{"compound": "fluorite-type LuH2", "method": "DFT-PBEsol", "lowest optical-branch frequency at the BZ center (negative for an imaginary mode) [cm⁻¹]": 1000, "mean coefficient of linear thermal expansion at T = 300 K [10⁻⁶/K]": 5.862, "mode-averaged Grüneisen parameter at T = 300 K": 0.993, "heat capacity at 300 K under constant pressure [J/(mol K)]": 32.28, "S(298.15 K) [J/(mol K)]": 44.28}
{"compound": "InGaN2", "space_group": "R-3m", "method": "DFT-PBEsol", "lowest optical-branch frequency at the BZ center (negative for an imaginary mode) [cm⁻¹]": 126.4, "mean coefficient of linear thermal expansion at T = 300 K [10⁻⁶/K]": 13.15, "CTE perpendicular to c at 300 K [10⁻⁶/K]": 13.88, "αc at 300 K [10⁻⁶/K]": 11.70, "mode-averaged Grüneisen parameter at T = 300 K": 2.502, "heat capacity at 300 K under constant pressure [J/(mol K)]": 85.68}
{"compound": "hexagonal TaB2", "method": "DFT-PBEsol", "lowest optical-branch frequency at the BZ center (negative for an imaginary mode) [cm⁻¹]": 418.6, "mean coefficient of linear thermal expansion at T = 300 K [10⁻⁶/K]": 5.982, "mode-averaged Grüneisen parameter at T = 300 K": 1.874, "heat capacity at 300 K under constant pressure [J/(mol K)]": 50.49, "S(298.15 K) [J/(mol K)]": 47.43, "experiment": "linear thermal expansion coefficient 8.5 10⁻⁶/K, heat capacity 48.12 J/(mol K) (298.15 K), standard entropy 44.4 J/(mol K) (298 K)"}
{"compound": "HT-LiCoO2", "method": "DFT-PBEsol", "lowest optical-branch frequency at the BZ center (negative for an imaginary mode) [cm⁻¹]": 247.3, "mean coefficient of linear thermal expansion at T = 300 K [10⁻⁶/K]": 11.28, "CTE perpendicular to c at 300 K [10⁻⁶/K]": 7.960, "αc at 300 K [10⁻⁶/K]": 17.91, "mode-averaged Grüneisen parameter at T = 300 K": 1.388, "heat capacity at 300 K under constant pressure [J/(mol K)]": 72.84, "experiment": "linear thermal expansion coefficient 13 10⁻⁶/K (polycrystal, 95% dense, 323 to 673 K, dilatometry), heat capacity 71.56 J/(mol K) (298.15 K, adiabatic calorimetry)"}
{"compound": "α-quartz SiO2", "space_group": "P3221", "method": "DFT-PBEsol", "lowest optical-branch frequency at the BZ center (negative for an imaginary mode) [cm⁻¹]": 120.5, "CTE perpendicular to c at 300 K [10⁻⁶/K]": 14.30, "mode-averaged Grüneisen parameter at T = 300 K": 0.623, "heat capacity at 300 K under constant pressure [J/(mol K)]": 45.51, "S(298.15 K) [J/(mol K)]": 44.10, "experiment": "linear thermal expansion coefficient 13.71 10⁻⁶/K (α-quartz, single crystal, in the basal plane, 293 K), Grüneisen parameter 0.66 (quartz), heat capacity 44.39 J/(mol K) (low quartz (α), 298 K), standard entropy 41.46 J/(mol K) (low quartz (α), 298 K)"}
{"compound": "chalcopyrite Ga2PAs", "space_group": "I-42d", "method": "PET-OMAD-S (machine-learned potential)", "lowest optical-branch frequency at the BZ center (negative for an imaginary mode) [cm⁻¹]": 77.35, "mean coefficient of linear thermal expansion at T = 300 K [10⁻⁶/K]": 3.939, "mode-averaged Grüneisen parameter at T = 300 K": 0.475, "heat capacity at 300 K under constant pressure [J/(mol K)]": 90.72, "S(298.15 K) [J/(mol K)]": 121.88, "experiment": "GaP0.5As0.5 (alloy, F-43m): linear thermal expansion coefficient 5.91 10⁻⁶/K (lattice constant measurements)"}
{"compound": "GaAlPSb", "space_group": "P3m1", "method": "PET-OMAD-S (machine-learned potential)", "lowest optical-branch frequency at the BZ center (negative for an imaginary mode) [cm⁻¹]": 62.73, "mean coefficient of linear thermal expansion at T = 300 K [10⁻⁶/K]": 4.702, "CTE perpendicular to c at 300 K [10⁻⁶/K]": 10.33, "αc at 300 K [10⁻⁶/K]": -6.562, "mode-averaged Grüneisen parameter at T = 300 K": 0.576, "heat capacity at 300 K under constant pressure [J/(mol K)]": 90.40}
{"compound": "hcp Ag", "space_group": "P63/mmc", "method": "DFT-PBEsol", "lowest optical-branch frequency at the BZ center (negative for an imaginary mode) [cm⁻¹]": 72.78, "mean coefficient of linear thermal expansion at T = 300 K [10⁻⁶/K]": 17.13, "CTE perpendicular to c at 300 K [10⁻⁶/K]": 17.82, "αc at 300 K [10⁻⁶/K]": 15.75, "mode-averaged Grüneisen parameter at T = 300 K": 2.466, "heat capacity at 300 K under constant pressure [J/(mol K)]": 25.39, "experiment": "Ag (Fm-3m): linear thermal expansion coefficient 19.3 10⁻⁶/K (273 to 373 K), linear thermal expansion coefficient 18.9 10⁻⁶/K (293 K), linear thermal expansion coefficient 19.7 10⁻⁶/K, heat capacity 24.8 J/(mol K) (300 K); Ag (close-packed, Fm-3m): Grüneisen parameter 2.4"}
{"compound": "fergusonite LaNbO4", "space_group": "C2/c", "system": "at 12 GPa", "method": "DFT-PBEsol", "lowest optical-branch frequency at the BZ center (negative for an imaginary mode) [cm⁻¹]": 125.3, "mean coefficient of linear thermal expansion at T = 300 K [10⁻⁶/K]": 5.260, "mode-averaged Grüneisen parameter at T = 300 K": 1.156, "heat capacity at 300 K under constant pressure [J/(mol K)]": 113.88, "S(298.15 K) [J/(mol K)]": 112.02, "experiment": "LaNbO4 (monoclinic fergusonite-type, C2/c) at ambient pressure: linear thermal expansion coefficient 14 10⁻⁶/K (average below the monoclinic-tetragonal transition)"}
{"compound": "TlBiS2", "space_group": "R-3m", "system": "under 2 GPa pressure", "method": "PET-OMAD-S (machine-learned potential)", "lowest optical-branch frequency at the BZ center (negative for an imaginary mode) [cm⁻¹]": 48.47, "mean coefficient of linear thermal expansion at T = 300 K [10⁻⁶/K]": 17.86, "mode-averaged Grüneisen parameter at T = 300 K": 1.703, "heat capacity at 300 K under constant pressure [J/(mol K)]": 98.64, "S(298.15 K) [J/(mol K)]": 174.04}
{"compound": "Ir2CuAl", "space_group": "P4/mmm", "method": "PET-OMAD-S (machine-learned potential)", "lowest optical-branch frequency at the BZ center (negative for an imaginary mode) [cm⁻¹]": 74.68, "mean coefficient of linear thermal expansion at T = 300 K [10⁻⁶/K]": 9.682, "mode-averaged Grüneisen parameter at T = 300 K": 2.291, "heat capacity at 300 K under constant pressure [J/(mol K)]": 93.64, "S(298.15 K) [J/(mol K)]": 126.08}
{"compound": "InGa2As3", "space_group": "I-4m2", "method": "PET-OMAD-S (machine-learned potential)", "lowest optical-branch frequency at the BZ center (negative for an imaginary mode) [cm⁻¹]": 52.18, "mean coefficient of linear thermal expansion at T = 300 K [10⁻⁶/K]": 6.167, "mode-averaged Grüneisen parameter at T = 300 K": 0.694, "heat capacity at 300 K under constant pressure [J/(mol K)]": 141.78, "S(298.15 K) [J/(mol K)]": 216.06}
{"compound": "scheelite-type NaO4I", "space_group": "I41/a", "method": "DFT-PBEsol", "lowest optical-branch frequency at the BZ center (negative for an imaginary mode) [cm⁻¹]": 87.03, "mean coefficient of linear thermal expansion at T = 300 K [10⁻⁶/K]": 36.13, "mode-averaged Grüneisen parameter at T = 300 K": 1.444, "heat capacity at 300 K under constant pressure [J/(mol K)]": 123.54, "S(298.15 K) [J/(mol K)]": 149.16, "experiment": "linear thermal expansion coefficient 38.17 10⁻⁶/K (scheelite, in the basal plane, 303 K, X-ray powder diffraction), standard entropy 163 J/(mol K) (298 K)"}
{"compound": "L12 ScPd3", "space_group": "Pm-3m", "method": "DFT-PBEsol", "lowest optical-branch frequency at the BZ center (negative for an imaginary mode) [cm⁻¹]": 140.5, "mean coefficient of linear thermal expansion at T = 300 K [10⁻⁶/K]": 11.13, "mode-averaged Grüneisen parameter at T = 300 K": 2.152, "heat capacity at 300 K under constant pressure [J/(mol K)]": 98.84, "S(298.15 K) [J/(mol K)]": 138.76}
{"compound": "Heusler LiAg2Sn", "space_group": "Fm-3m", "method": "DFT-PBEsol", "lowest optical-branch frequency at the BZ center (negative for an imaginary mode) [cm⁻¹]": 88.53, "mean coefficient of linear thermal expansion at T = 300 K [10⁻⁶/K]": 23.24, "mode-averaged Grüneisen parameter at T = 300 K": 2.318, "heat capacity at 300 K under constant pressure [J/(mol K)]": 99.92, "S(298.15 K) [J/(mol K)]": 169.08}
{"compound": "MoP", "space_group": "P-6m2", "system": "under 6 GPa pressure", "method": "DFT-PBEsol", "lowest optical-branch frequency at the BZ center (negative for an imaginary mode) [cm⁻¹]": 425.2, "mean coefficient of linear thermal expansion at T = 300 K [10⁻⁶/K]": 4.550, "CTE perpendicular to c at 300 K [10⁻⁶/K]": 4.507, "αc at 300 K [10⁻⁶/K]": 4.637, "mode-averaged Grüneisen parameter at T = 300 K": 1.405, "heat capacity at 300 K under constant pressure [J/(mol K)]": 42.14}
{"compound": "RuCu", "space_group": "P-6m2", "method": "DFT-PBEsol", "lowest optical-branch frequency at the BZ center (negative for an imaginary mode) [cm⁻¹]": 126.0, "mean coefficient of linear thermal expansion at T = 300 K [10⁻⁶/K]": 10.31, "CTE perpendicular to c at 300 K [10⁻⁶/K]": 7.068, "αc at 300 K [10⁻⁶/K]": 16.80, "mode-averaged Grüneisen parameter at T = 300 K": 2.327, "heat capacity at 300 K under constant pressure [J/(mol K)]": 49.96}
{"compound": "HfCu2In", "space_group": "Fm-3m", "method": "PET-OMAD-S (machine-learned potential)", "lowest optical-branch frequency at the BZ center (negative for an imaginary mode) [cm⁻¹]": 133.6, "mean coefficient of linear thermal expansion at T = 300 K [10⁻⁶/K]": 13.96, "mode-averaged Grüneisen parameter at T = 300 K": 2.077, "heat capacity at 300 K under constant pressure [J/(mol K)]": 98.88, "S(298.15 K) [J/(mol K)]": 156.28}
{"compound": "D022 NbNi3", "method": "PET-OMAD-S (machine-learned potential)", "lowest optical-branch frequency at the BZ center (negative for an imaginary mode) [cm⁻¹]": 182.2, "mean coefficient of linear thermal expansion at T = 300 K [10⁻⁶/K]": 10.67, "CTE perpendicular to c at 300 K [10⁻⁶/K]": 6.585, "αc at 300 K [10⁻⁶/K]": 18.85, "mode-averaged Grüneisen parameter at T = 300 K": 2.095, "heat capacity at 300 K under constant pressure [J/(mol K)]": 94.56}
{"compound": "Ga2PSb", "space_group": "P3m1", "method": "DFT-PBEsol", "lowest optical-branch frequency at the BZ center (negative for an imaginary mode) [cm⁻¹]": 47.68, "mean coefficient of linear thermal expansion at T = 300 K [10⁻⁶/K]": 6.275, "CTE perpendicular to c at 300 K [10⁻⁶/K]": 6.329, "αc at 300 K [10⁻⁶/K]": 6.167, "mode-averaged Grüneisen parameter at T = 300 K": 0.746, "heat capacity at 300 K under constant pressure [J/(mol K)]": 92.80}
{"compound": "NiAs-type ScTe", "method": "DFT-PBEsol", "lowest optical-branch frequency at the BZ center (negative for an imaginary mode) [cm⁻¹]": 120.0, "mean coefficient of linear thermal expansion at T = 300 K [10⁻⁶/K]": 12.01, "CTE perpendicular to c at 300 K [10⁻⁶/K]": 12.48, "αc at 300 K [10⁻⁶/K]": 11.05, "mode-averaged Grüneisen parameter at T = 300 K": 1.507, "heat capacity at 300 K under constant pressure [J/(mol K)]": 49.48}
{"compound": "TiNbC2", "space_group": "P4/mmm", "method": "DFT-PBEsol", "lowest optical-branch frequency at the BZ center (negative for an imaginary mode) [cm⁻¹]": 264.1, "mean coefficient of linear thermal expansion at T = 300 K [10⁻⁶/K]": 5.475, "CTE perpendicular to c at 300 K [10⁻⁶/K]": 5.604, "αc at 300 K [10⁻⁶/K]": 5.218, "mode-averaged Grüneisen parameter at T = 300 K": 1.717, "heat capacity at 300 K under constant pressure [J/(mol K)]": 72.20}
{"compound": "half-Heusler ZrCoSb", "method": "DFT-PBEsol", "lowest optical-branch frequency at the BZ center (negative for an imaginary mode) [cm⁻¹]": 207.9, "mean coefficient of linear thermal expansion at T = 300 K [10⁻⁶/K]": 7.544, "mode-averaged Grüneisen parameter at T = 300 K": 1.605, "heat capacity at 300 K under constant pressure [J/(mol K)]": 70.44, "S(298.15 K) [J/(mol K)]": 89.40, "experiment": "linear thermal expansion coefficient 8.8 10⁻⁶/K (polycrystal, 96% dense, 300 to 1073 K, push-rod dilatometer)"}
{"compound": "Cd3SnS4", "space_group": "P4/mmm", "method": "PET-OMAD-S (machine-learned potential)", "lowest optical-branch frequency at the BZ center (negative for an imaginary mode) [cm⁻¹]": 41.95, "mean coefficient of linear thermal expansion at T = 300 K [10⁻⁶/K]": 18.31, "CTE perpendicular to c at 300 K [10⁻⁶/K]": 18.63, "αc at 300 K [10⁻⁶/K]": 17.67, "mode-averaged Grüneisen parameter at T = 300 K": 2.043, "heat capacity at 300 K under constant pressure [J/(mol K)]": 197.84}
{"compound": "Al2AsP", "space_group": "R-3m", "method": "PET-OMAD-S (machine-learned potential)", "lowest optical-branch frequency at the BZ center (negative for an imaginary mode) [cm⁻¹]": 117.8, "mean coefficient of linear thermal expansion at T = 300 K [10⁻⁶/K]": 12.39, "CTE perpendicular to c at 300 K [10⁻⁶/K]": 30.53, "αc at 300 K [10⁻⁶/K]": -23.89, "mode-averaged Grüneisen parameter at T = 300 K": 1.520, "heat capacity at 300 K under constant pressure [J/(mol K)]": 93.76}
{"compound": "L12 ScAl3", "space_group": "Pm-3m", "method": "DFT-PBEsol", "lowest optical-branch frequency at the BZ center (negative for an imaginary mode) [cm⁻¹]": 241.1, "mean coefficient of linear thermal expansion at T = 300 K [10⁻⁶/K]": 12.53, "mode-averaged Grüneisen parameter at T = 300 K": 1.564, "heat capacity at 300 K under constant pressure [J/(mol K)]": 91.08, "S(298.15 K) [J/(mol K)]": 93.36, "experiment": "linear thermal expansion coefficient 16 10⁻⁶/K (polycrystal, 298 to 1173 K, push-rod dilatometry)"}
{"compound": "scheelite-type BaMoO4", "system": "under 3 GPa pressure", "method": "DFT-PBEsol", "lowest optical-branch frequency at the BZ center (negative for an imaginary mode) [cm⁻¹]": 72.14, "mean coefficient of linear thermal expansion at T = 300 K [10⁻⁶/K]": 9.398, "mode-averaged Grüneisen parameter at T = 300 K": 1.052, "heat capacity at 300 K under constant pressure [J/(mol K)]": 116.76, "S(298.15 K) [J/(mol K)]": 145.44, "experiment": "BaMoO4 (I41/a) at ambient pressure: linear thermal expansion coefficient 8.53 10⁻⁶/K (powder, 298 to 1273 K, high-temperature X-ray diffraction), heat capacity 114.7 J/(mol K) (298 K); BaMoO4 (scheelite, tetragonal, I41/a) at ambient pressure: standard entropy 160.4 J/(mol K) (powder, 298 K, integration of relaxation calorimetry data)"}
{"compound": "Zr2Fe", "space_group": "I4/mcm", "method": "DFT-PBEsol", "lowest optical-branch frequency at the BZ center (negative for an imaginary mode) [cm⁻¹]": 70.16, "mean coefficient of linear thermal expansion at T = 300 K [10⁻⁶/K]": 6.601, "mode-averaged Grüneisen parameter at T = 300 K": 1.159, "heat capacity at 300 K under constant pressure [J/(mol K)]": 74.07, "S(298.15 K) [J/(mol K)]": 107.22}
{"compound": "antifluorite K2Te", "method": "DFT-PBEsol", "lowest optical-branch frequency at the BZ center (negative for an imaginary mode) [cm⁻¹]": 104.9, "mean coefficient of linear thermal expansion at T = 300 K [10⁻⁶/K]": 27.64, "mode-averaged Grüneisen parameter at T = 300 K": 1.291, "heat capacity at 300 K under constant pressure [J/(mol K)]": 75.96, "S(298.15 K) [J/(mol K)]": 144.60}
{"compound": "alpha-MoB2", "system": "under 20 GPa pressure", "method": "DFT-PBEsol", "lowest optical-branch frequency at the BZ center (negative for an imaginary mode) [cm⁻¹]": 339.4, "mean coefficient of linear thermal expansion at T = 300 K [10⁻⁶/K]": 6.802, "mode-averaged Grüneisen parameter at T = 300 K": 2.460, "heat capacity at 300 K under constant pressure [J/(mol K)]": 49.35, "S(298.15 K) [J/(mol K)]": 47.91, "experiment": "MoB2 (AlB2 type, P6/mmm) at ambient pressure: linear thermal expansion coefficient 7.7 10⁻⁶/K"}
{"compound": "Cu3Sn", "space_group": "Pm-3m", "method": "DFT-PBEsol", "lowest optical-branch frequency at the BZ center (negative for an imaginary mode) [cm⁻¹]": 107.8, "mean coefficient of linear thermal expansion at T = 300 K [10⁻⁶/K]": 19.31, "mode-averaged Grüneisen parameter at T = 300 K": 2.595, "heat capacity at 300 K under constant pressure [J/(mol K)]": 101.36, "S(298.15 K) [J/(mol K)]": 153.80, "experiment": "Cu3Sn (orthorhombic, Cmcm): linear thermal expansion coefficient 19 10⁻⁶/K (298 to 333 K); Cu3Sn (phase not stated): heat capacity 101 J/(mol K) (298 K)"}
{"compound": "hafnon (HfSiO4)", "method": "DFT-PBEsol", "lowest optical-branch frequency at the BZ center (negative for an imaginary mode) [cm⁻¹]": 135.6, "mean coefficient of linear thermal expansion at T = 300 K [10⁻⁶/K]": 2.757, "mode-averaged Grüneisen parameter at T = 300 K": 0.739, "heat capacity at 300 K under constant pressure [J/(mol K)]": 101.04, "S(298.15 K) [J/(mol K)]": 91.20, "experiment": "linear thermal expansion coefficient 2.77 10⁻⁶/K (polycrystal, 298 K, high-temperature XRD)"}